First-principles data

With DFT (r2SCAN), we obtain for orthorhombic ordered In0.5Ga3.5Sn (space group Cmmm) a dNN(Ga–Ga) of 2.57 angstrom, a distance between the nearest gallium and tin atoms of 2.93 angstrom and a distance between the nearest indium and gallium atoms of 3.06 angstrom.
Calculations on a (102)-oriented surface of tetragonal GdZnAsO (space group P4/nmm) (terminated by ZnO over As, from the bulk band edges) with hybrid DFT (HSE06) yield a conduction band minimum below the vacuum level of 2.5 eV.
Calculations on a bilayer with BN on top of WSe2 with r2SCAN+rVV10 yield an interlayer binding energy of 17.3 meV/Å², an interlayer separation of 3.50 angstrom and a potential step due to the interface dipole of -0.150 eV.
With r2SCAN with HSE06 band edges, we obtain for the point defect Li_{i} in coesite (SiO2) (space group C2/c) (remark: further charges may be stable) a ZPL (h⁺ capture at q = 0) of 6.33 eV, a reorganisation energy λ for hole capture by a centre of charge 0 of 3.06 eV, an average phonon energy ⟨ħω⟩ for hole trapping at a defect of charge 0 of 66 meV, a lower limit on the Huang–Rhys factor for hole capture by a center of charge 0 of 46.4, a classical hole capture barrier from the configuration coordinate diagram (initial charge 0) of 0.87 eV and a PL band maximum ħω_max for radiative capture of a VBM hole in charge state 0 of 3.26 eV.
With DFT (r2SCAN), we obtain for B2 RuSi (remark: metallic, and in good metals electrons carry most of the heat) a κe (Wiedemann–Franz, 300 K) of 160 W/(m·K), a K/G of 2.36, a speed of sound (longitudinal) of 7.12 km s⁻¹, a shear wave velocity of 3.71 km s⁻¹, a Debye sound velocity vD of 4.15 km s⁻¹, a ΘD of 534 K and a glass limit of κ_lat of 1.5 W/(m·K).
With r2SCAN, harmonic, we obtain for tetragonal Li7Sr3Mg3O3F13 (space group P4/nmm) a lowest optical phonon frequency ω_opt(Γ) in r2SCAN (< 0 if imaginary) of 30 cm^-1, a r2SCAN wavenumber of the highest optical mode at Γ excluding the non-analytical term of 669 cm^-1, a min. cell-doubling phonon freq. (r2SCAN, imaginary as negative) of 15 cm^-1, a softest unstable phonon frequency calculated with the r2SCAN functional (negative, or 0 if there is none) of 0 cm^-1, a highest phonon frequency calculated with r2SCAN of 737 cm^-1 and a ⟨ωph⟩ (r2SCAN) of 304 cm^-1.
With HSEsol, we obtain for skippenite (Bi2Se2Te) (space group R-3m) (+2.4% uniaxial strain along [0001]) an energy at which optical absorption first reaches 10 per micrometre of 1.794 eV, a spectral reflectance at 589 nm of 54.93 %, an index of refraction at 589 nm of 6.128, a k (589 nm) of 1.892, an index of refraction at 193 nm of 0.911 and a k (193 nm) of 1.500.
Calculations on orthorhombic Lu3NbO7 (space group Pnma) with HSEsol yield a lowest optical phonon frequency at Γ (imaginary shown as negative) of 39.28 cm^-1.
With r2SCAN+rVV10 with independent particles and HSE06's gap, we obtain for tetragonal Ga2SiSe (space group I-42d) (gap: HSE06, wavelength: 2000, thickness: 500) a spread in the absorption edge across light polarizations of 0.06 eV, an optical absorption coefficient α at 2000 nm of 0.00 per μm, a maximum theoretical power conversion efficiency (PCE) of a solar absorber layer 500 nm thick of 20.4 % and an independent-particle electronic dielectric constant of 10.37.
With DFT (r2SCAN), we obtain for orthorhombic Sr2Zn3 (space group Cmce) a R(450 nm) of 56 %, a R(550 nm) of 68 %, a R(633 nm) of 71 % and a R(650 nm) of 71 %.
Calculations on rhombohedral Y4Cu2ZnAl (space group R-3m) with DFT (r2SCAN) yield a R(450 nm) of 42 %, a R(550 nm) of 44 %, a R(633 nm) of 47 % and a R(650 nm) of 48 %.
With DFT (r2SCAN), we obtain for monoclinic YHfZr2P4 (space group P2/m) a 44 component of the elastic stiffness tensor in Voigt notation of 109 GPa, a 55 component of the elastic stiffness tensor in Voigt notation of 110 GPa, a 66 component of the elastic stiffness tensor in Voigt notation of 80.6 GPa, a 15 component of the elastic stiffness tensor in Voigt notation of -40.4 GPa, a 25 component of the elastic stiffness tensor in Voigt notation of 40.5 GPa and a 35 component of the elastic stiffness tensor in Voigt notation of -0.6 GPa.
With r2SCAN+U, we obtain for monoclinic CsFeBP2O8(OH) (space group P21/c) a Néel temperature TN of 20 K, a magnetic ordering temperature in the mean-field approximation of 48 K, a Curie–Weiss temperature of -63 K, a total magnon bandwidth W_mag of 5.7 meV, a fastest spin-wave speed of 2.5 km s⁻¹ and a velocity of the slowest spin waves of 1.0 km s⁻¹.
Calculations on rhombohedral Co2FeGeO6 (space group R3) with r2SCAN+U and HSE06 yield a static k value of 13.
With DFT (r2SCAN), we obtain for NaSi (space group C2/c) a bulk modulus under hydrostatic loading of 18.4 GPa. In the lab, it shows a bulk modulus of 24 GPa (powder, Murnaghan equation of state).
Calculations on rhombohedral AgIn2BiI6 (space group R3) with optB86b-vdW (remark: doubtful: it includes the strain energy of another functional's geometry) yield an E_form of -0.7 eV/atom.
Calculations on the point defect Sb_{i} in monoclinic Ca2Sb2S5 (space group P21/c) (in the growth that favours it most) with r2SCAN+rVV10 with HSE06 band edges (remark: further charges may be stable) yield a defect formation energy of the +3 charge state for EF at the valence band edge of -0.39 eV, a defect formation energy of the +2 charge state for EF at the valence band edge of -0.21 eV, a defect formation energy of the +1 charge state for EF at the valence band edge of 0.92 eV, a defect formation energy of the 0 charge state for EF at the valence band edge of 2.30 eV and a defect formation energy of the -1 charge state for EF at the valence band edge of 3.99 eV.
Calculations on Pm-3m PdCu3(110) on Pnma GdAlO3(100) with r2SCAN+rVV10 (remark: this method failed a lab check: work of separation) yield an interface separation energy of 1.76 J/m².
With r2SCAN+rVV10, we obtain for Pm-3m ThRh3(100) on Fm-3m Cu(100), fit 4 an interface separation energy of 3.76 J/m², a shortest interatomic distance across the interface of 2.47 angstrom and a CPD of 0.347 eV.
With DFT (r2SCAN), we obtain for CaAg2P2 (space group I4/mmm) a plasma energy ħω_p of 3.28 eV, a root mean square (RMS) electron velocity on the Fermi surface of 4.32 ×10⁵ m/s, a λ × ρ0 of 22.3 ×10⁻¹⁶ Ω m², a lowest plasma frequency ωp of 2.82 eV, a plasma frequency along the direction where it is highest of 4.06 eV and a resistivity–mean free path product along the best axis of 13.0 ×10⁻¹⁶ Ω m².
Calculations on CaInSnBi (space group Pmmm) with r2SCAN+rVV10 yield a 44 component of the elastic stiffness tensor in Voigt notation of 20.2 GPa, a 55 component of the elastic stiffness tensor in Voigt notation of 14.6 GPa and a 66 component of the elastic stiffness tensor in Voigt notation of 18.4 GPa.
With r2SCAN+U, we obtain for trigonal CsNaNpBr6 (space group P-31c) an unsigned on-site spin magnetic moment (Np, w/ SOC) of 2.84 Bohr magnetons and a total spin moment M_spin with spin–orbit coupling (SOC) of 2.88 μB per formula unit.
Calculations on tetragonal Mg3Ge2 (space group P43212) with DFT (r2SCAN) yield an interband contribution to ε2 at 0.5 eV of 28, an interband contribution to ε2 at 0.75 eV of 39, an interband contribution to ε2 at 1 eV of 60, an interband contribution to ε2 at 1.25 eV of 63, an interband contribution to ε2 at 1.5 eV of 40 and an interband contribution to ε2 at 2 eV of 32.
With HSE06 + spin-orbit coupling, we obtain for orthorhombic SrSnS3 (space group Pnma) an intrinsic σ/τ at 900 K of 0.00066 ×10¹⁸ per Ω m s.